Simulation summary

Cu2SiSe3 (Cmc21), (110) surface, ending in CuSiSe2 over Cu2Se2, from the bulk band edges by hybrid DFT (HSE06) → surface electron affinity (EA) 3.93 eV
dibismuth tetroxide (BiO2) (#15) by HLE16 → theoretical Eg (direct) 1.347 eV [measured: optical gap 2.0 eV (monoclinic, powder, UV-Vis diffuse reflectance)]
Ba3Bi2 (#62) by r²SCAN+rVV10 → density 6.07 g/cm3, energy above the convex hull of competing phases 18 meV/atom, cohesive energy 3.51 eV/atom
Ga2GeHf (#139) by DFT (r2SCAN) → Drude plasma energy ħΩ_p 6.49 eV, root-mean-square Fermi velocity 6.91 ×10⁵ m/s, ρλ 8.82 ×10⁻¹⁶ Ω m², lowest plasma frequency ωp 6.24 eV, largest principal plasma frequency 6.96 eV, figure of merit ρλ along the optimal transport axis 7.32 ×10⁻¹⁶ Ω m²
AgPt12Zn3 (#123), neutral vacant platinum site (site 3 of 5), 32-atom host supercell, chemical potentials taken from the elemental phases by DFT (r2SCAN) → formation energy 1.27 eV
Bi5GePt3 (#157) by r²SCAN+rVV10 → electric field gradient Vzz at Ge -14.7 ×10²¹ V/m², ηQ(Ge) 0.00, magnitude of e²qQ/h at the Ge site 69.6 MHz, highest zero-field quadrupole resonance frequency of the Ge nuclei 11.6 MHz
CoNi2RhIr (P21/m) by DFT (r2SCAN) → n(Ir 5d) per atom summed over filled states 7.9, centroid of the occupied Ir 5d PDOS (EF = 0) -3.62 eV
GaTi5Zn2 (#139) by DFT (r2SCAN) → C_abs/V of a small sphere in water (400–700 nm) 16 μm²/μm³, C_abs/V of a small sphere in water (700–1350 nm) 5.0 μm²/μm³
Cd2Li4PdRh (#115) by DFT (r2SCAN) → n(Rh 4d) per atom summed over filled states 8.9, centroid of the occupied Rh 4d PDOS (EF = 0) -1.59 eV, n(Pd 4d) per atom summed over filled states 9.7, centroid of the occupied Pd 4d PDOS (EF = 0) -2.71 eV, n(Cd 4d) per atom summed over filled states 10, centroid of the occupied Cd 4d PDOS (EF = 0) -8.88 eV
TiTa5Mn6 (Cmmm) by DFT (r2SCAN) → theoretical energy gap 0.00 eV
GaAl2P3 (Immm) by DFT (PBEsol) → Debye temperature from elastic constants 425.6 K
C2Nb3P (#194) by DFT (r2SCAN) → n(Nb 4d) per atom summed over filled states 4.0, n(C 2p) per atom summed over filled states 3.2, centroid of the occupied C 2p PDOS (EF = 0) -4.55 eV, n(P 3p) per atom summed over filled states 3.5, centroid of the occupied P 3p PDOS (EF = 0) -4.30 eV
YPdSn2 (P4/nmm) by DFT (r2SCAN) → imaginary part of the interband dielectric function at 3 eV 14, imaginary part of the interband dielectric function at 5 eV 9.6
In3O6Sn (#148), 300 K by DFT (r2SCAN) → median mean free path of heat-carrying phonons 53 nm, median group velocity vg of the heat carriers 2.8 km/s, median lifetime of heat-carrying phonons 15 ps
orthorhombic Ca3Ti2O7 (100)/cubic Rb2Se (110) heterointerface, fit 2 by r²SCAN+rVV10 with HSE06 band edges → valence band step from the substrate to the film -1.02 eV, conduction band step from the substrate to the film 0.377 eV
Si0.0625Ge0.90625Sn0.03125/Si heterojunction, (110) orientation, at the in-plane lattice constant of Si0.75Ge0.25 by HSE06 + SOC → conduction band step from the first layer to the second layer -0.229 eV, valence band step from the second layer to the first layer 0.949 eV, theoretical energy gap of the first layer 0.332 eV, theoretical energy gap of the second layer 1.05 eV
NaSCN·2H2O (#15), free carriers (electrons) by HSE06 + SOC → S at carrier concentration 1e+18 cm⁻³ and T = 900 K -620 μV/K, S at carrier concentration 1e+19 cm⁻³ and T = 900 K -423 μV/K, S at carrier concentration 1e+20 cm⁻³ and T = 900 K -236 μV/K, S at carrier concentration 1e+21 cm⁻³ and T = 900 K -101 μV/K
La2Pd4Ge3P (P-4m2) by DFT (r2SCAN) → elastic shear modulus 34.8 GPa, modulus of elasticity in tension 95.1 GPa, Poisson's ratio ν 0.36, density 8.24 g/cm3, bulk modulus 117 GPa, universal anisotropy index A^U 0.15
Na2V(CO3)(PO4) (P21) by r²SCAN+U → avg. spin mag. moment per V (own + induced) 2 μ_B
GeLa3Rh (#62) by DFT (r2SCAN) → n(La 5d) per atom summed over filled states 2.1, centroid of the occupied La 5d PDOS (EF = 0) -1.81 eV, n(La 4f) per atom summed over filled states 0.2, centroid of the occupied La 4f PDOS (EF = 0) -1.65 eV, n(Rh 4d) per atom summed over filled states 8.3, centroid of the occupied Rh 4d PDOS (EF = 0) -2.65 eV
BaCaMg2Ni (P4/mmm) by DFT (r2SCAN) → maximum ρλ over the transport axes 25.7 ×10⁻¹⁶ Ω m², degree of transport spin polarisation 13 %
LaPbRuSi (#11), -1% [010] uniaxial strain by DFT (r2SCAN) → distance from Si to its farthest first-shell neighbor 2.703 Å, average lateral strain 0.302 %
GaNi2Y2 (#71) by DFT (r2SCAN) → Drude plasma energy ħΩ_p 3.90 eV, root-mean-square Fermi velocity 4.34 ×10⁵ m/s, ρλ 14.8 ×10⁻¹⁶ Ω m², lowest plasma frequency ωp 2.63 eV, largest principal plasma frequency 4.91 eV, figure of merit ρλ along the optimal transport axis 10.7 ×10⁻¹⁶ Ω m²
monoclinic lead(II) chromate by r²SCAN+rVV10 → incompressibility 58 GPa [measured: bulk modulus 57 GPa (powder, 295 K, X-ray diffraction in a diamond cell)]
Hf2In2Rh3 (#166) by DFT (r2SCAN) → magnitude of e²qQ/h at the In site 166 MHz, highest zero-field quadrupole resonance frequency of the In nuclei 27.7 MHz
AlAuNb6 (#200) by DFT (r2SCAN) → partial DOS of Nb 4d states at EF per eV and Nb atom 1.51, partial DOS of Au 5d states at EF per eV and Au atom 0.31, partial DOS of Al 3p states at EF per eV and Al atom 0.30
BaFe4O7 (#15) by r²SCAN+U → elastic shear modulus 27 GPa, modulus of elasticity in tension 74 GPa
cubic InAs (100) contacted by tetragonal CuMnAs (001) by r²SCAN+rVV10 with HSE06 band edges (remark: this method failed a lab check: a barrier's change between two metals on one substrate) → n-type Schottky barrier height -0.0611 eV, p-type Schottky barrier height 0.352 eV
La2Pd5Pt (#55) by DFT (r2SCAN) → spectral width of the indefinite-permittivity range 0.00 eV, mean imaginary part of the interband dielectric function from 800 to 2500 nm 0.99
AsCaCo2N (#63) by DFT (r2SCAN) → incompressibility 112 GPa
Co2PdTa (#123) by DFT (r2SCAN) → L* (CIELAB colour) 85, a* (CIELAB colour) 1, colour coordinate b* 0.00, C* 1
PtAg2Au6 (C2/m) by DFT (r2SCAN) → electric field gradient Vzz at Ag 1.18 ×10²¹ V/m², ηQ(Ag) 0.33